{"compound": "MnO2", "space_group": "R-3m", "method": "r2SCAN+U+rVV10", "site moments (Mn) [μB]": 2.70, "site moments (O) [μB]": -0.05, "measured": "MnO2 (P42/mnm): ordered moment 2.34 μB (for Mn)"}
{"compound": "orthorhombic Sr5Sn2As6", "space_group": "Pbam", "method": "r2SCAN+rVV10", "vibrational free energy (50 K) [meV/atom]": 23, "vibrational free energy (100 K) [meV/atom]": 17, "vibrational free energy (200 K) [meV/atom]": -7, "vibrational free energy (298 K) [meV/atom]": -44, "vibrational free energy (600 K) [meV/atom]": -198, "vibrational free energy (1000 K) [meV/atom]": -463}
{"compound": "Cd4SnSe5", "space_group": "I4/mmm", "method": "r2SCAN meta-GGA", "density of states within about 0.2 eV of the Fermi level [states/eV per atom]": 0.120}
{"compound": "orthorhombic Ti5Sn", "space_group": "Cmmm", "method": "r2SCAN meta-GGA", "energy of formation [eV/atom]": -0.2}
{"compound": "monoclinic Sr3CoIrO6", "space_group": "C2/c", "method": "r2SCAN+U", "elastic constant (C11) [GPa]": 186, "elastic constant (C12) [GPa]": 76.5, "elastic constant (C13) [GPa]": 84.6, "elastic constant (C22) [GPa]": 200, "elastic constant (C23) [GPa]": 70.6, "elastic constant (C33) [GPa]": 216}
{"compound": "hexagonal BiSeBr", "space_group": "P63mc", "system": "(0001) plane strained biaxially by +0.75%", "method": "HSE06+D3", "calculated smallest direct gap [eV]": 2.021, "energy relative to the unstrained cell [meV/atom]": 0.731, "mean in-plane stress, positive in tension [GPa]": 0.487, "measured": "BiSeBr (Pnma): smallest direct gap 1.54 eV (film, room-temperature photoluminescence peak)"}
{"compound": "cubic Y3GaN", "space_group": "Pm-3m", "system": "(110) surface plane", "method": "r2SCAN meta-GGA", "work function [eV]": 2.7}
{"compound": "tetragonal CrPd6Ag", "space_group": "P4/mmm", "method": "r2SCAN meta-GGA", "nearest neighbours (Cr–Pd) [Å]": 2.73, "nearest neighbours (Pd–Pd) [Å]": 2.73, "nearest neighbours (Pd–Ag) [Å]": 2.78}
{"compound": "cubic YbSn3", "space_group": "Pm-3m", "system": "(111) surface plane, top layer YbSn3, then YbSn3", "method": "r2SCAN meta-GGA", "outer atoms move out from slab middle (Yb) [Å]": -0.17, "outer atoms move out from slab middle (Sn) [Å]": 0.00}
{"compound": "cubic Fe(110)/orthorhombic Si2CN4(100) interface", "method": "r2SCAN+rVV10", "remark": "this method failed a lab check: work of separation", "work of separation [J/m²]": 1.95}
{"compound": "cubic CuBC4N4", "space_group": "P-43m", "method": "r2SCAN meta-GGA", "depth of absorption at 30.4 nm by TDDFT [nm]": 27.4, "depth of absorption at 58.4 nm by TDDFT [nm]": 17.4, "reflectance at 30.4 nm by TDDFT [%]": 0.36, "reflectance at 58.4 nm by TDDFT [%]": 4.5}
{"compound": "tetragonal Mg2TiFeRh4", "space_group": "P4/mmm", "method": "r2SCAN meta-GGA", "reflectance (450 nm) [%]": 57, "reflectance (550 nm) [%]": 56, "reflectance (633 nm) [%]": 55, "reflectance (650 nm) [%]": 55}